Within HSE06, triclinic C<sub>12</sub>H<sub>26</sub>S<sub>2</sub> [#2] is found to have a calculated electronic band gap of 5.66 eV.
Within r2SCAN, monoclinic NaAcH<sub>2</sub>F<sub>6</sub> [#15] is found to have a calculated electronic band gap of 7.57 eV.
orthorhombic SrHfO<sub>3</sub> [#63] (+3% biaxial strain in (001), no Poisson relaxation) was studied in HSE06, where its calculated electronic band gap equals 4.60 eV. As measured, unstrained SrHfO3 (cubic perovskite, Pm-3m) has a band gap of 6.1 eV.
monoclinic BiZr<sub>31</sub>O<sub>64</sub> [#8] was studied in HSE06, where its calculated electronic band gap equals 2.21 eV.
Within PBEsol, tetragonal CoNi<sub>7</sub>Si<sub>2</sub> [#139] (remark: not the ground state) is found to have a calculated electronic band gap of 0.00 eV.
Within HSE06, CsRbAlGaS4 [C2] is found to have a calculated electronic band gap of 4.25 eV.
Within HSE06+D3(BJ), monoclinic OsHBr<sub>6</sub> [#12] (at 2 GPa) is found to have a calculated electronic band gap of 1.10 eV.
Within PBEsol, rhombohedral RbLaIn<sub>2</sub>Cl<sub>6</sub> [#146] (+1.6% biaxial strain in (10-10), no Poisson relaxation) is found to have a calculated electronic band gap of 3.16 eV.
monoclinic Ag<sub>2</sub>Zn<sub>2</sub>SiO<sub>5</sub> [#14] was studied in r2SCAN, where its calculated electronic band gap equals 1.14 eV.
Within HSE06, monoclinic La<sub>2</sub>NiGaO<sub>6</sub> [#12] (AFM stacking of FM (010) layers) is found to have a calculated electronic band gap of 1.84 eV.
Within HSE06, monoclinic Sr<sub>2</sub>TaN<sub>3</sub> [#15] is found to have a calculated electronic band gap of 3.53 eV.
Within HSE06, orthorhombic RbCuMgSe<sub>2</sub> [#67] is found to have a calculated electronic band gap of 3.30 eV.
CuScTe2 [P-421m] was studied in HSE06, where its calculated electronic band gap equals 0.96 eV.
Within HSE06, tetragonal BaSrYVO<sub>6</sub> [#82] is found to have a calculated electronic band gap of 2.99 eV.
orthorhombic CsHO [#36] was studied in evGW0@r2SCAN, where its calculated electronic band gap equals 6.50 eV.
orthorhombic Sr<sub>2</sub>BN<sub>2</sub>F [#62] was studied in HSE06, where its calculated electronic band gap equals 3.74 eV.
Within GW (G0W0@r2SCAN), GaNbO4 [P2/c] is found to have a calculated electronic band gap of 4.75 eV.
Within LDA, tetragonal ZrCu<sub>2</sub>Ga<sub>2</sub> [#139] is found to have a calculated electronic band gap of 0.00 eV.
TlSbTe2 [R3m] was studied in PBEsol (remark: doubtful: the gap is so narrow that the bands may be crossed or inverted), where its calculated electronic band gap equals 0.11 eV.
The (110) surface of Ba2Rh [P42/mnm] (10.1 Å film) was studied in HSE06, where its calculated electronic band gap equals 0.00 eV.
Within GAM, tetragonal Ba<sub>2</sub>CaSn<sub>2</sub>O<sub>7</sub> [#139] (at 10 GPa) is found to have a calculated electronic band gap of 2.67 eV.
L1₂-ordered Pt<sub>3</sub>Ag (+1.5% uniaxial deformation along [111]) was studied in M11-L, where its calculated electronic band gap equals 0.00 eV.
Fe3Co4Ni3 [P3m1] was studied in HSEsol, where its calculated electronic band gap equals 0.00 eV.
Within GLLB-SC, Pb2GaO3Br [P4/nmm] (at 9 GPa) is found to have a calculated electronic band gap of 2.58 eV.
Within r2SCAN+D3(BJ), ε-InSe (+3.6% uniaxial deformation along [11-20], cell otherwise fixed) is found to have a calculated electronic band gap of 0.54 eV. Measurements on unstrained InSe (P-6m2) find a band gap of 1.31 eV (4 K, near-band-edge photoluminescence peak).
calcite-type FeBO<sub>3</sub> (structure optimized with r2SCAN+U) was studied in G0W0@HSE06 with spin-orbit coupling, where its calculated electronic band gap equals 4.86 eV.
Within r2SCAN, rhombohedral NiZrO<sub>3</sub> [#148] is found to have a calculated electronic band gap of 2.67 eV.
rhombohedral CrAlF<sub>6</sub> [#148] was studied in r2SCAN, where its calculated electronic band gap equals 3.28 eV.
alpha-GaN (+4.5% [1-100]/[11-20] shear strain) was studied in r2SCAN, where its calculated electronic band gap equals 2.20 eV. Experimentally, unstrained GaN (2H, P63mc) has a band gap of 3.4 eV.
Within HSE06, tetragonal PtAgRu<sub>6</sub> [#123] (constrained to the PtAgCu<sub>6</sub> lattice) is found to have a calculated electronic band gap of 0.00 eV.
Within HSE06, C10H22N4O8 [P1] is found to have a calculated electronic band gap of 4.14 eV.
NbWRu6Si4 [I4/mmm] (+1% [001] uniaxial strain, lateral dimensions fixed) was studied in HSE06, where its calculated electronic band gap equals 0.00 eV.